r2SCAN with HSE06 band edges gives Si_P in alpha-zinc diphosphide (P43212) (site 8b at 0.18 0.7 0.44) (remark: further charges may be stable) an acceptor ionization energy (0/1-) of 0.81 eV and an acceptor level (0/1-) below E_c of 1.34 eV.
r2SCAN gives the (100) surface of Y2ScIn2 (P4/mbm) (7.8 Å film) an average nearest-neighbor distance of 3.039 Å, a distance between the top and bottom atomic planes of the slab of 6.381 Å and a min. internuclear distance of 2.973 Å.
PBEsol predicts that tetragonal CaCo2SiPb (I4mm) has a cell volume per atom of 17.5 Å^3/atom.
PET-OMat-S (machine-learned potential) gives orthorhombic WScO4 (Cmmm) (remark: doubtful: it relaxed to a cell whose proportions differ from the given one's by over 8%; without LO-TO splitting) a highest optical phonon frequency at Γ of 785 1/cm.
r2SCAN predicts that hexagonal AuBaGe (P63/mmc) has a density of states within about 0.2 eV of the Fermi energy of 0.781 states/eV per atom, a direction-averaged ω_p of 4.367 eV, a basal-plane Drude plasma energy ħω_p of 5.230 eV, an intraband plasma energy for polarisation parallel to the c axis of 1.579 eV, a directionally averaged resistivity–mean free path product of 15.75 10⁻¹⁶ Ω m² and a bulk resistivity × MFP, basal plane of 11.50 10⁻¹⁶ Ω m².
r2SCAN+U predicts that orthorhombic CoCu3O6 (Cmmm) has a 3d orbital population per Cu atom (occupied states) of 9.0, an occupied Cu 3d band center relative to the Fermi level of -3.72 eV, a 3d orbital population per Co atom (occupied states) of 7.0, an occupied Co 3d band center relative to the Fermi level of -3.54 eV, a 2p orbital population per O atom (occupied states) of 5.0 and an occupied O 2p band center relative to the Fermi level of -3.68 eV.
r2SCAN predicts that Zr2InN (P63/mmc) (+2% biaxial strain in the (11-20) plane) has a lowest zone-center optical phonon frequency (negative if imaginary) of 60.84 1/cm.
r2SCAN predicts that tetragonal ZnAuIrHf (I-4m2) has a resistivity × MFP, worst axis of 81.1 ×10⁻¹⁶ Ω m².
r2SCAN+U+rVV10 predicts that orthorhombic WCoTeO6 (P21212) has a B/G of 2.16, a longitudinal elastic wave velocity (v_l) of 4.26 km/s, a transverse elastic wave velocity v_t of 2.28 km/s, a mean acoustic wave velocity of 2.55 km/s, a Debye characteristic temperature of 324 K and a minimal lattice thermal conductivity (k_min) of 0.90 W m⁻¹ K⁻¹.
r2SCAN gives LaNi2B2C (I4/mmm) a free-carrier plasma frequency of 4.6 eV, a root-mean-square Fermi velocity of 0.52 ×10⁶ m/s, a logarithmic average phonon frequency ω_log of 25 meV, a coupling-weighted RMS phonon energy of 39 meV, a λ⟨ω²⟩ of 480 meV² and a median phonon energy weighted by α²F(ω)/ω of 20 meV.
r2SCAN predicts that cubic BiRu6La12 (Im-3) has a ħω_p (intraband, unscreened) of 2.09 eV, a lowest plasmon energy of 10.70 eV, a −ε′/ε″ (633 nm) of 0.08, a total solar absorptance of an opaque surface of 42 %, a light transmittance τ_v of a 10 nm layer of 21 % and a mean ε2 over 800–2500 nm (interband only, no Drude term) of 36.
r2SCAN+rVV10 predicts that orthorhombic SnCaSr2H2 (Cmcm) has an electron band mass of 0.27 m_0.
r2SCAN predicts that monoclinic La3Ca2N4 (C2/m) (remark: metallic, and in good metals electrons carry most of the heat) has a B/G of 1.67, a longitudinal elastic wave velocity (v_l) of 5.34 km/s, a transverse elastic wave velocity v_t of 3.08 km/s, a mean acoustic wave velocity of 3.42 km/s, a Debye characteristic temperature of 376 K and a minimal lattice thermal conductivity (k_min) of 0.87 W m⁻¹ K⁻¹.
r2SCAN gives a-Ge10Se57S33 (at.%) (remark: a learned potential made the glass) an ε_s of 6.614.
MS1 gives hexagonal cadmium(II) telluride (+1.5% biaxial strain in the (11-20) plane) a cell volume per atom of 35.7 Å^3/atom. Measurements on unstrained CdTe (F-43m) find a volume of 34.01 Å³/atom (diffraction).
r2SCAN + spin-orbit coupling gives orthorhombic Ta2Sr3Li6O11 (Pmma) an electronic band gap at the r2SCAN+SOC level of 4.69 eV.
r2SCAN predicts that Ba5Ca (Cmmm) has a magnetization of 0.025 T and a DOS spin polarization at E_F of -22 %.
PBEsol+DMFT at 600 K with a fixed double counting gives hexagonal SnMn3Ge2 (P6/mmm) a smaller of the magnetic-ion shares of the valence and conduction band edge states in DMFT, taken as 0 when no gap exists or a wide band sets it of 0.00 %.
r2SCAN gives YNiZn (Pnma) an yttrium electric field gradient (V_zz) of 3.77 ×10²¹ V/m², an EFG asymmetry (Y) of 0.27, a nickel electric field gradient (V_zz) of 4.67 ×10²¹ V/m², an EFG asymmetry (Ni) of 0.45, a magnitude of e²qQ/h at the Ni site of 18.3 MHz and a highest Ni NQR frequency of 9.45 MHz.
r2SCAN predicts that wurtz-stannite Ag2HgGeS4 (Pmn21) has a total magnetic moment per atom of 0.00 μB per atom.
r2SCAN+rVV10 gives monoclinic Pt2Hf2Se5Te3 (Pm) a density of states within about 0.4 eV of the Fermi energy of 0.220 states/eV per atom.
r2SCAN gives tetragonal ZrLuCN (P4/mmm) a heat of formation of -1.47 eV/atom.
r2SCAN + spin-orbit coupling gives trigonal Sn2As2Te5 (P-3m1) (remark: The undoped crystal's own electrons and holes change the coefficient by 10 μV/K or more up to 10¹⁹ per cm³ at 300 K, up to 10²⁰ at 600 K and up to 10²⁰ at 900 K, and the second set's often at heavier doping and lower temperature too. Those values hang on the gap, and on giving electrons and holes the same relaxation time. r2SCAN usually makes a gap too narrow) an intrinsic electron or hole concentration at 300 K of 3.5e+18 cm^-3, an intrinsic electron or hole concentration at 600 K of 2.7e+19 cm^-3 and an intrinsic electron or hole concentration at 900 K of 7.7e+19 cm^-3.
r2SCAN+D4+SOC predicts that monoclinic C2N2O6S2 (C2/c) (at 6 GPa) (remark: doubtful) has a hole effective mass m_h* harmonically averaged over directions of 4.580 m_0.